Reported measurements

Q: What unit cell volume has been measured for Hg3C2N4Cl2 (Pca21, 44 atoms per cell, diffraction)?
A: 795.1 Å³, or 18.07 Å³ per atom.

Task: give the experimental result for CrSi2 (hexagonal CrSi2 type, P6222, 9 atoms per cell, 300 K).
Answer: unit cell volume 108.2 Å³, or 12.02 Å³ per atom

Task: give the experimental result for RhP3 (skutterudite, Im-3, 32 atoms per cell, 298 K).
Answer: unit cell volume 510.3 Å³, or 15.95 Å³ per atom

Task: give the experimental result for VFeO4 (P-1, Z = 6, diffraction).
Answer: unit cell volume 462.5 Å³, or 12.85 Å³ per atom

Task: give the experimental result for Pu2O2S (A-type rare earth oxide, P-3m1, Z = 1).
Answer: unit cell volume 90.39 Å³, or 18.08 Å³ per atom

Q: What unit cell volume has been measured for TiFe2Sn (Fm-3m, Z = 4, polycrystal, 95.68% dense, 295 K, powder X-ray diffraction)?
A: 222.8 Å³, or 13.92 Å³ per atom.

Q: What unit cell volume has been measured for XeF2IF5 (I4/m, Z = 4, single crystal, X-ray diffraction)?
A: 640.2 Å³, or 17.78 Å³ per atom.

Q: What unit cell volume has been measured for PtTl (CoSn type (B35), P6/mmm, 6 atoms per cell)?
A: 126.7 Å³, or 21.12 Å³ per atom.

Q: What unit cell volume has been measured for FeH12C2S2N6O8F (C2/c, Z = 4, 293 K, diffraction)?
A: 1240 Å³, or 9.69 Å³ per atom.

Q: What unit cell volume has been measured for Nb2Cd2O7 (Fd-3m, 88 atoms per cell, diffraction)?
A: 1115 Å³, or 12.67 Å³ per atom.

Q: What unit cell volume has been measured for GaAs (zincblende, F-43m, Z = 4, 298 K)?
A: 180 Å³, or 22.50 Å³ per atom.

Task: give the experimental result for Sm4Si2O7Se3 (tetragonal, I41/amd, Z = 8).
Answer: unit cell volume 2051 Å³, or 16.02 Å³ per atom

Q: What unit cell volume has been measured for AlFeCo2 (Fm-3m, 16 atoms per cell)?
A: 189.1 Å³, or 11.82 Å³ per atom.

Task: give the experimental result for USnPt (F-43m, 12 atoms per cell, diffraction).
Answer: unit cell volume 289.7 Å³, or 24.14 Å³ per atom

Q: What unit cell volume has been measured for C5H7BrO2Pd (P-1, Z = 2, 100 K, diffraction)?
A: 362.9 Å³, or 11.34 Å³ per atom.

Q: What unit cell volume has been measured for AsI3 (R-3, hexagonal axes, 24 atoms per cell, diffraction)?
A: 964.7 Å³, or 40.19 Å³ per atom.

Q: What unit cell volume has been measured for Ba5Fe4S11 (Pmn21, Z = 2, diffraction)?
A: 1033 Å³, or 25.83 Å³ per atom.

Q: What unit cell volume has been measured for AlTlF4 (P4/mmm, Z = 1, diffraction)?
A: 86.18 Å³, or 14.36 Å³ per atom.

Q: What unit cell volume has been measured for Ba3Tm4O9 (R3, hexagonal axes, Z = 3, X-ray diffraction)?
A: 792.7 Å³, or 16.51 Å³ per atom.

Task: give the experimental result for WO3 (P4/ncc, Z = 4, diffraction).
Answer: unit cell volume 219.9 Å³, or 13.74 Å³ per atom

Task: give the experimental result for MnSbPd2 (Fm-3m, Z = 4, diffraction).
Answer: unit cell volume 263.7 Å³, or 16.48 Å³ per atom

Q: What unit cell volume has been measured for AuSb2 (C2 (pyrite type), Pa-3, 12 atoms per cell, diffraction)?
A: 294.1 Å³, or 24.51 Å³ per atom.

Task: give the experimental result for HfFe2Si2 (orthorhombic HfFe2Si2 type, Pbcm, 20 atoms per cell, powder X-ray diffraction).
Answer: unit cell volume 265.6 Å³, or 13.28 Å³ per atom

Q: What unit cell volume has been measured for SrTiN2 (P4/nmm, Z = 2, powder, diffraction)?
A: 116.1 Å³, or 14.51 Å³ per atom.

Q: What unit cell volume has been measured for ScVO4 (I41/amd, Z = 4, X-ray powder diffraction)?
A: 281.7 Å³, or 11.74 Å³ per atom.

Task: give the experimental result for Po (cubic, Pm-3m, 1 atom).
Answer: unit cell volume 37.93 Å³, or 37.93 Å³ per atom

Q: What unit cell volume has been measured for Be (P63/mmc, 2 atoms per cell, diffraction)?
A: 16.21 Å³, or 8.11 Å³ per atom.

Q: What unit cell volume has been measured for HoN (Fm-3m, 8 atoms per cell)?
A: 115.5 Å³, or 14.44 Å³ per atom.

Q: What unit cell volume has been measured for Li2CuO2 (orthorhombic Immm, Immm, Z = 2, laboratory powder X-ray diffraction)?
A: 98.53 Å³, or 9.85 Å³ per atom.

Q: What unit cell volume has been measured for NiH2SO5 (C2/c, Z = 4, 273 K, diffraction)?
A: 342.8 Å³, or 9.52 Å³ per atom.

Task: give the experimental result for AgAsH8C2N2F6 (Pnma, Z = 4, 293 K, diffraction).
Answer: unit cell volume 869.6 Å³, or 10.87 Å³ per atom

Task: give the experimental result for YbFCl (PbFCl type (matlockite), P4/nmm, Z = 2).
Answer: unit cell volume 105.9 Å³, or 17.66 Å³ per atom